Calculated properties

Formula  Space group  System  Method  Volume per atom [Å3/atom]  experiment
Ba4Pb2Mg11F34  P-1  -  r2SCAN  13.0  -
PdPtZn2  Fm-3m  -  r2SCAN  14.0  -
Zr2CoIr2CuAl2  P-4m2  -  r2SCAN  15.3  -
C6H10Cl6N4Sn  P21/c  -  r2SCAN+rVV10  13.3  volume 13.70 Å³/atom (223 K, diffraction)
LiCa7Y2BiS4F16  Cmcm  -  r2SCAN+rVV10  14.8  -
4H-germanium  -  -1.6% uniaxial strain along [11-20]  GFN1-xTB (tight binding)  24.2  unstrained Ge (Fd-3m): volume 22.64 Å³/atom (298 K, diffraction)
BaBON  R-3c  -  HSE06  15.0  -
Sn2Ge3C  P3m1  -  HSE06  22.4  -
CaBiO3  R3  -  r2SCAN+rVV10  14.7  -
K2SrSnTe4  I-42m  -  PET-MAD-S 1.6 (machine-learned potential)  36.9  -
NbRh2Hg  I4/mmm  +1% biaxial strain in the (001) plane  BEEF-vdW  16.7  -
La4Zn3Ga  R-3m  -  r2SCAN+SOC  26.5  -
Ta3Re2CoSi3  P-62m  -  r2SCAN  14.4  -
hexagonal lanthanum sesquioxide  P-3m1  -  SevenNet-0 (machine-learned potential)  16.6  La2O3 (Ia-3): volume 18.62 Å³/atom (diffraction)
Ag2TaNbO6  P21212  -  r2SCAN  12.2  -
CuHgSCl  Pmma  -  r2SCAN+rVV10  22.1  CuHgSCl (Pbam): volume 22.36 Å³/atom (diffraction)